compound	symmetry	case	measured	theory	remark	V/N [Å³ per atom]
ScMn2S4	P41, no. 76	-	-	r2SCAN meta-GGA	-	20.0
Se	R-3, no. 148	-	volume = 27.51 Å³/atom (diffraction)	DFT-LDA	-	23.5
Zn3BeTe3S	R3m, no. 160	-	-	DFT (PBEsol)	-	24.1
Nb2PdSn	P4/mmm	-	-	r2SCAN meta-GGA	-	17.7
In2Sr8Ba	C2/m, no. 12	-	-	r2SCAN meta-GGA	-	48.6
Pt2AuAg8	C2/m	-	-	DFT (PBEsol)	-	16.3
La2I5	P21/m, no. 11	-	volume = 39.52 Å³/atom (293 K, diffraction)	r²SCAN+rVV10	-	40.0
orthorhombic IrV	-	-	volume = 13.67 Å³/atom (diffraction)	PET-OMat-S (machine-learned potential)	-	13.8
Al3AgAs2Se2	P-4m2, no. 115	-	-	PET-OMAD-S (machine-learned potential)	-	23.5
TaW	Fd-3m, no. 227	-	-	MS-B86bl	-	16.6
CdSbP	C2, no. 5	-	-	r²SCAN+rVV10	-	26.3
CoHo2C	P21/m, no. 11	-	-	r2SCAN meta-GGA	-	18.2
ordered Cs0.125K0.875Si	Pa-3, no. 205	-	-	r2SCAN meta-GGA	-	34.4
V8NbTi3	R3m, no. 160	-	-	r2SCAN meta-GGA	-	15.0
AcBiNa2F8	Pmmm, no. 47	-	-	r2SCAN meta-GGA	-	15.2
ZrY2C3	C2/m, no. 12	-	-	BEEF-vdW	-	15.2
CoCa3C4	C2/m, no. 12	+1% isotropic strain within the (100) plane	-	HSE06 hybrid DFT	-	15.5
Li6ZnGe2	C2/m	-	-	r2SCAN meta-GGA	-	16.6
CsRbAuF6	Cm	+2% biaxial strain in the (010) plane	-	PET-MAD-S 1.6 (machine-learned potential)	-	18.2
IrSr2O4	I4/mmm, no. 139	-	IrSr2O4 (I41/acd): volume = 13.89 Å³/atom (diffraction)	r2SCAN meta-GGA	-	13.8
ZnMnSn2O6	R3	-	-	r²SCAN+U	-	11.8
PdCoSi4	R-3m, no. 166	-	-	SCAN+rVV10	-	13.8
MnCdTe2	R3m, no. 160	-	-	DFT (PBEsol)	not the ground state	32.3
Ni2CrB4	Immm, no. 71	-	-	r2SCAN meta-GGA	-	7.8